We ran PBEsol+DMFT on TiNbZn4 in F-43m and found that its Sommerfeld coefficient is 21.864 mJ/(mol K²).
When TiFe3Al2 in P4/mmm is calculated with PBEsol+DMFT, the Sommerfeld coefficient is 30.210 mJ/(mol K²).
When Cr2B in I4/mcm is calculated with PBEsol+DMFT, the Sommerfeld coefficient is 8.031 mJ/(mol K²). In experiments on Cr2B (Fddd), the Sommerfeld coefficient is 11.1 mJ/(mol K²) (from 2 to 10 K, from the heat capacity, on a polycrystal).
When ZnRhTe in F-43m (+2.4% biaxial strain in the (110) plane) is calculated with PBEsol+DMFT, the Sommerfeld coefficient is 3.423 mJ/(mol K²).
We ran PBEsol+DMFT on Si2TiS3Se3 in P3m1 and found that its Sommerfeld coefficient is 2.349 mJ/(mol K²).
We ran PBEsol+DMFT on Nb2ZnCl6 in C2/m and found that its Sommerfeld coefficient is 14.022 mJ/(mol K²).
We ran PBEsol+DMFT on TaTiPtSe6 in Cm and found that its Sommerfeld coefficient is 12.411 mJ/(mol K²).
When TaNbIr in Fmmm is calculated with PBEsol+DMFT, the Sommerfeld coefficient is 6.324 mJ/(mol K²).